First-principles data

DFT (r2SCAN) gives Sr2Au4In3Bi in P-4m2, No. 115 a calculated band gap with spin-orbit coupling of 0.00 eV.

hybrid DFT (HSE06) gives Al35SbB12N48 in P1 a calculated band gap with spin-orbit coupling of 3.12 eV.

hybrid DFT (HSE06) gives Cs6PdTa4Cl4F24 in P-1 a calculated band gap with spin-orbit coupling of 3.39 eV.

DFT (r2SCAN) predicts that Ti3Rh4Au in R-3m, No. 166 has a calculated band gap with spin-orbit coupling of 0.00 eV.

hybrid DFT (HSE06) predicts that Zr7TiNb8O24N8 in P1, No. 1 has a calculated band gap with spin-orbit coupling of 3.00 eV, a density of 6.24 g/cm³ and an energy above competing phases of 48 meV/atom.

DFT (r2SCAN) predicts that SrMg4Au5 in P4/mmm has a calculated band gap with spin-orbit coupling of 0.00 eV.

When Ba2IrO4 (I4/mmm) is measured, the band gap is 0.11 eV (film, 295 K, optical absorption edge). DFT (r2SCAN) gives Ba2IrO4 in I41/acd, No. 142 a calculated band gap with spin-orbit coupling of 0.00 eV.

r2SCAN+rVV10 predicts that CdBiSb in P1, No. 1 has a calculated band gap with spin-orbit coupling of 0.00 eV.